First-principles data

crystal, symmetry, theory, spin moment of nickel [Bohr magnetons], lab value
nickel orthotellurate (Ni3TeO6), #146, AM05, 1.43, "ordered moment = 2.03 μB (for Ni, neutron powder diffraction)"